Calculated properties

stannite Ag2GeS4Zn
functional: LDA
electron effective mass: 0.10 electron masses

monoclinic Sb3ScSe6 in Cm
functional: r²SCAN+D3(BJ)
computed widest gap near the Fermi level: 0.577 eV
computed gap between filled and empty levels: 0.577 eV

monoclinic AgBeF4Tl in P21/m
functional: r²SCAN
field gradient Vzz (Tl): -2.92 ×10²¹ V/m²
field gradient's asymmetry (Tl): 0.01
field gradient Vzz (Ag): 6.02 ×10²¹ V/m²
field gradient's asymmetry (Ag): 0.76
field gradient Vzz (Be): 0.033 ×10²¹ V/m²
field gradient's asymmetry (Be): 0.40

Na3Mg(CO3)(PO4) in P21/m, holes
functional: r²SCAN+SOC
remark: The holes are so heavy that they may hop rather than move in bands, which the calculation assumes
Seebeck coefficient at 600 K (doping 1e+18 per cm³): 829 μV/K
Seebeck coefficient at 600 K (doping 1e+19 per cm³): 631 μV/K
Seebeck coefficient at 600 K (doping 1e+20 per cm³): 432 μV/K
Seebeck coefficient at 600 K (doping 1e+21 per cm³): 234 μV/K

monoclinic C15H20N2O in Cc
functional: r²SCAN+rVV10
electron density of states mass: 6.5 m_e
effective density of conduction states at 300 K: 4.2e+20 per cm³
distance to the next conduction band: 0.00 eV
hole mass: 37 m_e
hole density of states mass: 14 m_e
effective density of valence states at 300 K: 1.3e+21 per cm³

trigonal O29P8W3 in P-3c1
functional: r²SCAN+rVV10
electrons per atom (filled shells, W 5d): 3.1
band centre from the valence band top (filled shells, W 5d): -6.10 eV
electrons per atom (filled shells, P 3p): 1.1
band centre from the valence band top (filled shells, P 3p): -5.61 eV
electrons per atom (filled shells, O 2p): 4.9
band centre from the valence band top (filled shells, O 2p): -3.57 eV

Zn4TeSe3 in R3m, electrons
functional: r²SCAN+SOC
highest power factor over relaxation time (300 K): 1.4 ×10¹⁰ W/(m K² s)
highest power factor over relaxation time (600 K): 3.8 ×10¹⁰ W/(m K² s)
highest power factor over relaxation time (900 K): 6.9 ×10¹⁰ W/(m K² s)

arsenic-tellurium-selenium glass (22 at.% As, 37.4 at.% Te and 40.6 at.% Se)
functional: HSE06
remark: a learned potential made the glass
computed gap without tail states: 1.658 eV

tetragonal Cu2RuZn5 in I4/mmm, H_i
functional: r²SCAN
remark: in a cell of 16 atoms
binding energy of one added H atom: -0.43 eV
volume that one added H atom takes up: 3.5 Å³

hexagonal AsC2Ta3 in P63/mmc
functional: HSE06
formation energy: -0.7 eV per atom

pyrochlore Ge2O7Y2, Ge_Y, at the chemical potential limit most favorable to the defect
functional: r²SCAN with HSE06 band edges
formation energy with Fermi level in mid gap: 0.76 eV

monoclinic Ba4Bi2P in C2/m
functional: r²SCAN+rVV10
shear modulus: 16.7 GPa
Young's modulus: 41.7 GPa
Poisson ratio: 0.24
density: 5.91 g/cm³
hydrostatic bulk modulus: 24.8 GPa
universal anisotropy index: 1.1

CaAl2SiO4(OH)4 in I41/a, at 300 K
functional: r²SCAN
frequency below which heat is carried in 100 nm grains (50%): 112 cm-1

ML WS2 contacted by Sc (0001)
functional: r²SCAN+rVV10 with HSE06 band edges
remark: this method failed a lab check: a barrier's change between two contacts, against spectra
electron barrier: 0.676 eV
hole barrier: 1.39 eV

monoclinic AgO3P in C2/m
functional: PET-OMAD-S (machine-learned potential)
volume: 11 Å³ per atom
experiment: AgO3P (P21/c): volume 13.11 Å³/atom (diffraction)

trigonal Br9Cu2K3Pd in P-3m1
functional: r²SCAN+U+rVV10
plasma frequency: 1.80 eV
rms Fermi velocity: 3.55 ×10⁵ m/s
resistivity times mean free path: 56.5 ×10⁻¹⁶ Ω m²
lowest plasma frequency: 1.78 eV
highest plasma frequency: 1.82 eV
resistivity times mean free path along best axis: 53.6 ×10⁻¹⁶ Ω m²

orthorhombic Ga3Mg8Zn2 in Cmmm
functional: r²SCAN
resistivity times mean free path along worst axis: 19.5 ×10⁻¹⁶ Ω m²

orthorhombic Bi2Si2Y5 in Cmce
functional: r²SCAN+rVV10
states at Fermi level with spin-orbit coupling: 0.59 per eV per atom

CsMgI3 in P63/mmc
functional: PBEsol
lowest optical phonon at the zone centre (negative if imaginary): 16.63 cm⁻¹

orthorhombic OSn in Pmn21, +2.4% shear, axes [100] and [001]
functional: LDA
lowest optical phonon at the zone centre (negative if imaginary): 99.96 cm⁻¹

CdHg2Zn2Se5 in I-4m2
functional: HSE06
lattice constant a: 4.213 Å
lattice constant c: 30.10 Å
density: 6.459 g/cm³
mean distance to the nearest neighbour: 2.572 Å
shortest distance between two atoms: 2.494 Å

tetragonal BeCN2 in I-4m2, n-type conduction
functional: r²SCAN+SOC
Seebeck coefficient at 900 K (doping 1e+18 per cm³): -725 μV/K
Seebeck coefficient at 900 K (doping 1e+19 per cm³): -527 μV/K
Seebeck coefficient at 900 K (doping 1e+20 per cm³): -333 μV/K
Seebeck coefficient at 900 K (doping 1e+21 per cm³): -168 μV/K

hexagonal F14Mg3Sr4 in P-62m
functional: r²SCAN
shear modulus: 37.0 GPa
Young's modulus: 96.1 GPa
Poisson ratio: 0.30
density: 4.14 g/cm³
hydrostatic bulk modulus: 79.2 GPa
universal anisotropy index: 0.08

Pd5Ag3 in Cmmm, +1.6% uniaxial strain along [010], other dimensions held
functional: EAM (force field)
remark: without LO-TO splitting
highest zone-center phonon: 195 cm⁻¹

monoclinic Ag2Au3Cu12Zn10 in C2, long dopant–dopant distance
functional: BEEF-vdW
remark: doubtful
density of states within about 0.4 eV of the Fermi level: 0.301 states/eV per atom

half-Heusler AuScSn, 1.5 GPa
functional: PET-OMAD-S (machine-learned potential)
volume: 22 Å³ per atom
experiment: AuScSn (F-43m) at ambient pressure: volume 22.04 Å³/atom (diffraction)

Ba2Sm2Mn4O11 in Ibam
functional: r²SCAN
remark: 4f moments left out
largest atomic moment: 3.15 μB
magnetisation: 0.00 T
lead of parallel spins over the best other order: -33 meV per magnetic atom

cubic AuMgScZn in F-43m
functional: r²SCAN
remark: metallic, and in good metals electrons carry most of the heat
bulk over shear modulus: 2.33
longitudinal sound speed: 4.30 km/s
transverse sound speed: 2.24 km/s
mean sound speed: 2.51 km/s
Debye temperature: 286 K
minimum lattice thermal conductivity: 0.72 W/(m K)

orthorhombic FeIrO8Pb2 in Cmmm
functional: r²SCAN
sizes of spin moments (with spin-orbit coupling, Fe): 3.80 μB
sizes of spin moments (with spin-orbit coupling, Ir): 0.70 μB

tetragonal AlFe6Si in P4/mmm
functional: r²SCAN
colour CIELAB (L*): 83
colour CIELAB (a*): 1
colour CIELAB (b*): 8
colour CIELAB (C*): 8

monoclinic ErNaO2 in C2/c, Er_Na, crystallographic site 4e at (0, 0.82, 0.25), synthesis conditions most favoring the defect
functional: r²SCAN with HSE06 band edges
formation energy with Fermi level at valence band top (charge +2): -6.93 eV

monoclinic Au2CoHf8 in C2/m
functional: r²SCAN
magnetic moment: 0.0 μB per atom